Q: What does r2SCAN meta-GGA give for FeZn3 (Pm-3m)?
A: The bulk modulus is 120 GPa.

Task: estimate the rev-vdW-DF2 result for SbS₂ (C2/m, monoclinic).
Answer: bulk modulus 24 GPa

Task: estimate the r2SCAN meta-GGA result for Ti4N (Pm-3m).
Answer: bulk modulus 164 GPa

Q: What does r2SCAN meta-GGA give for Dy₂ReB₆ (Pbam, orthorhombic)?
A: The bulk modulus is 216 GPa.

Q: What does PET-OMAD-S (machine-learned potential) give for Ta₄Au (I4/m, tetragonal)?
A: The bulk modulus is 189 GPa.

Q: What does r2SCAN meta-GGA give for La5Sn2As (I4/mcm)?
A: The bulk modulus is 45 GPa.

Q: What does GGA-PBEsol give for Ag₄CuGaAs (P4/mmm, tetragonal)?
A: The bulk modulus is 102 GPa.

Task: estimate the r2SCAN meta-GGA result for VNi₂Rh₆ (C2/m, monoclinic).
Answer: bulk modulus 248 GPa

Q: What does r2SCAN+U give for Y₂VO₅ (C2/c, monoclinic)?
A: The bulk modulus is 96 GPa.

Task: estimate the r2SCAN meta-GGA result for La2Pt3Ge (Pmm2).
Answer: bulk modulus 108 GPa

Q: What does r2SCAN meta-GGA give for ScVRu₂ (P4/mmm, tetragonal)?
A: The bulk modulus is 202 GPa.

Q: What does r2SCAN+U give for RbBaMnO₄ (Pnma, orthorhombic)?
A: The bulk modulus is 54 GPa.

Q: What does PET-OMat-S (machine-learned potential) give for Cu₄SnSiS₆ (Cm, monoclinic)?
A: The bulk modulus is 71 GPa.

Q: What does r2SCAN+rVV10 give for C₂₀H₁₆N₄O₁₆Pr₂ (P-1, triclinic)?
A: The bulk modulus is 39 GPa.

Task: estimate the HISS result for TaB₂ (P6₃/mmc, hexagonal).
Answer: bulk modulus 315 GPa
Experimentally, TaB2 (AlB2-type hexagonal, P6/mmm) has a bulk modulus of 336.3 GPa (powder, equation of state from high-pressure X-ray diffraction).

Q: What does r2SCAN meta-GGA give for Ag₂CuSiS₄ (I-4, tetragonal)?
A: The bulk modulus is 71 GPa.

Task: estimate the r2SCAN+rVV10 result for Tl₂MgSnSe₄ (I-42m, tetragonal).
Answer: bulk modulus 31 GPa

Q: What does PBEsol, Reuss's bound at 300 K, on the crystal relaxed again in that give for TmZn (Pm-3m, cubic)?
A: The bulk modulus is 70 GPa.
Experiment gives it a bulk modulus of 70.7 GPa (300 K).

Task: estimate the r2SCAN+U result for Fe₂IrO₆ (P-31m, trigonal).
Answer: bulk modulus 225 GPa

Q: What does PET-OMAD-S+D3(BJ) (machine-learned potential) give for Cu2CdGeS3Te (Cm)?
A: The bulk modulus is 74 GPa.

Q: What does PBE0 give for MgAlGaSnAs₄ (I-4, tetragonal)?
A: The bulk modulus is 64 GPa.

Task: estimate the r2SCAN meta-GGA result for K₂Co₃S₄ (Fmmm, orthorhombic).
Answer: bulk modulus 32 GPa

Q: What does r2SCAN meta-GGA give for YInO3 (P63/mmc)?
A: The bulk modulus is 159 GPa.

Q: What does r2SCAN meta-GGA give for CaY₂Pd₂ (P4/mbm, tetragonal)?
A: The bulk modulus is 67 GPa.